Calculated properties

A (110) slab of TiNbO4 (approximately 7 Å in thickness, {100}-oriented with respect to the parent tetragonal axes) was studied in PBEsol+DMFT, where its electronic heat capacity coefficient equals 3.240 mJ/(mol K²). Cs2AgAuTe2 [#187] was studied in r2SCAN+rVV10, where its E_above_hull equals 14 meV per atom, its E_coh equals 3.03 eV per atom, its DOS at the Fermi level equals 0.013 per eV per atom, its unrenormalised electronic heat capacity coefficient equals 0.18 mJ/(mol K²), its density equals 6.32 g cm⁻³ and its formation energy per atom including spin-orbit coupling equals -0.758 eV per atom. Within PBEsol+DMFT, cubic perovskite BaMoO3 (+1% [001] uniaxial strain, lateral dimensions fixed) is found to have an electronic heat capacity coefficient of 8.590 mJ/(mol K²). Within r2SCAN+rVV10, LiTlTeSe3 [#63] is found to have an E_above_hull of 29 meV per atom, an E_coh of 2.91 eV per atom, a DOS at the Fermi level of 0.14 per eV per atom, an unrenormalised electronic heat capacity coefficient of 1.98 mJ/(mol K²), a density of 6.38 g cm⁻³ and a formation energy per atom including spin-orbit coupling of -0.446 eV per atom. Within r2SCAN, La6Rh3Cu [#11] is found to have an E_above_hull of 43 meV per atom, an E_coh of 4.91 eV per atom, a DOS at the Fermi level of 0.61 per eV per atom, an unrenormalised electronic heat capacity coefficient of 14.5 mJ/(mol K²) and a density of 6.82 g cm⁻³. Within r2SCAN, CaGeSiO5 [#15] is found to have a phonon entropy at 50 K of 4.0 J/(mol K), a phonon entropy at 100 K of 21.6 J/(mol K), a phonon entropy at 200 K of 71.2 J/(mol K), a phonon entropy at 298 K of 119.2 J/(mol K), a phonon entropy at 600 K of 229.6 J/(mol K) and a phonon entropy at 1000 K of 324.0 J/(mol K). Within r2SCAN, kesterite silver zinc tin sulfide (Ag2ZnSnS4) is found to have a phonon entropy at 50 K of 55.2 J/(mol K), a phonon entropy at 100 K of 120.8 J/(mol K), a phonon entropy at 200 K of 222.4 J/(mol K), a phonon entropy at 298 K of 292.8 J/(mol K), a phonon entropy at 600 K of 426.4 J/(mol K) and a phonon entropy at 1000 K of 527.2 J/(mol K). Within r2SCAN+rVV10, ordered Sr0.5Ca0.5Bi3 [#123] is found to have an E_above_hull of 48 meV per atom, an E_coh of 2.89 eV per atom, a DOS at the Fermi level of 0.41 per eV per atom, an unrenormalised electronic heat capacity coefficient of 3.92 mJ/(mol K²), a density of 9.28 g cm⁻³ and a formation energy per atom including spin-orbit coupling of -0.456 eV per atom. Within r2SCAN, quasi-harmonic to first order, at constant pressure, with the electrons' part, if any, CoZn3 [#194] is found to have a heat capacity at constant pressure at 300 K (r2SCAN) of 99.2 J/(mol K). BiInTe2 [#166] was studied in r2SCAN+rVV10, quasi-harmonic to first order, at constant pressure, with the electrons' part, if any, where its heat capacity at constant pressure at 300 K (r2SCAN) equals 102.0 J/(mol K). V2MnB2 [Immm] was studied in r2SCAN, where its E_above_hull equals 118 meV per atom, its E_coh equals 5.61 eV per atom, its DOS at the Fermi level equals 0.51 per eV per atom, its unrenormalised electronic heat capacity coefficient equals 6.00 mJ/(mol K²) and its density equals 6.20 g cm⁻³. CuMnS2 [#122] was studied in r2SCAN, where its E_above_hull equals 14 meV per atom, its E_coh equals 3.95 eV per atom, its DOS at the Fermi level equals 0.45 per eV per atom, its unrenormalised electronic heat capacity coefficient equals 4.24 mJ/(mol K²) and its density equals 4.00 g cm⁻³. Within PBEsol+DMFT, NbPtSi [#62] is found to have an electronic heat capacity coefficient of 4.320 mJ/(mol K²). CuMn3I8 [#12] was studied in r2SCAN+U+rVV10, where its E_above_hull equals 31 meV per atom, its DOS at the Fermi level equals 0.23 per eV per atom, its unrenormalised electronic heat capacity coefficient equals 6.6 mJ/(mol K²), its density equals 5.23 g cm⁻³ and its formation energy per atom including spin-orbit coupling equals -0.634 eV per atom. Within r2SCAN, Ta4ZnC2P [#187] is found to have an E_above_hull of 67 meV per atom, an E_coh of 7.12 eV per atom, a DOS at the Fermi level of 0.32 per eV per atom, an unrenormalised electronic heat capacity coefficient of 6.08 mJ/(mol K²), a density of 12.62 g cm⁻³ and a formation energy per atom including spin-orbit coupling of -0.634 eV per atom. TiRhCoGa [#216] was studied in PBEsol+DMFT (remark: not the ground state), where its electronic heat capacity coefficient equals 17.280 mJ/(mol K²). Pd2AgAl [#123] was studied in PBEsol, where its softest optical mode frequency at q = 0 (negative if unstable) equals 107.7 cm⁻¹, its coefficient of linear expansion at 300 K averaged over the three principal axes equals 12.03 ppm/K, its average Grüneisen parameter at 300 K equals 2.155, its heat capacity Cp at 300 K equals 96.40 J/(mol K) and its 298.15 K entropy equals 134.88 J/(mol K). Within r2SCAN, Al5Si [#8] is found to have an E_above_hull of 132 meV per atom, an E_coh of 3.64 eV per atom, a DOS at the Fermi level of 0.39 per eV per atom, an unrenormalised electronic heat capacity coefficient of 5.46 mJ/(mol K²) and a density of 2.89 g cm⁻³. Pt2Co3Ni2Al7 [#10] (shear strain of +3% between the [010] and [100] directions) was studied in PBEsol+DMFT, where its electronic heat capacity coefficient equals 31.37 mJ/(mol K²). Ba4Pd3Au [#25] was studied in r2SCAN, where its E_above_hull equals 3 meV per atom, its E_coh equals 3.62 eV per atom, its DOS at the Fermi level equals 0.42 per eV per atom, its unrenormalised electronic heat capacity coefficient equals 7.84 mJ/(mol K²), its density equals 7.03 g cm⁻³ and its formation energy per atom including spin-orbit coupling equals -0.633 eV per atom. CuCd2(PO4)2 [P-1] was studied in r2SCAN, where its Cv (T = 50 K) equals 47 J/(mol K), its Cv (T = 100 K) equals 105 J/(mol K), its Cv (T = 200 K) equals 178 J/(mol K), its Cv (T = 298 K) equals 222 J/(mol K), its Cv (T = 600 K) equals 285 J/(mol K) and its Cv (T = 1000 K) equals 308 J/(mol K). In the lab, Hf2InC (P63/mmc) shows a Sommerfeld coefficient of 3.4 mJ/(mol K²) (211 MAX phase, low-temperature heat capacity). hafnium indium carbide MAX phase [#194] was studied in r2SCAN, where its λep equals 0.17, its proportion of the total e-ph coupling strength λ carried by the three lowest-lying branches equals 14 %, its Tc equals 0.00 K, its superconducting Tc from anisotropic theory equals 0.00 K, its renormalized Sommerfeld coefficient γ0(1 + λep) equals 2.6 mJ/(K² mol of formula units) and its density of states at the Fermi level for both spins equals 0.24 per eV per atom. When YFe2Ge2 (I4/mmm) is measured, the band gap is 0 eV (a metal, no gap) and the Sommerfeld coefficient is 100 mJ/(mol K²) (roughly). Within PBEsol+DMFT at 600 K with a fixed double counting, paramagnetic, YFe2Ge2 [I4/mmm] (double counting: fixed, bands: pbesol, kelvin: 600) is found to have a gap in the paramagnetic DMFT spectral function of 0.0 eV, a DMFT mass enhancement of 1.87, a DMFT Sommerfeld coefficient Cel/T per formula unit of 24.5 mJ/(mol K²), a largest persistent on-site moment along one axis in the paramagnetic DMFT solution of 0.78 Bohr magnetons and a largest single-axis instantaneous local moment from dynamical mean-field theory of 1.89 Bohr magnetons. Within r2SCAN+U+rVV10, Cs2NiO2 [#139] is found to have a phonon entropy at 50 K of 39.5 J/(mol K), a phonon entropy at 100 K of 89.5 J/(mol K), a phonon entropy at 200 K of 156.0 J/(mol K), a phonon entropy at 298 K of 198.5 J/(mol K), a phonon entropy at 600 K of 279.5 J/(mol K) and a phonon entropy at 1000 K of 341.5 J/(mol K).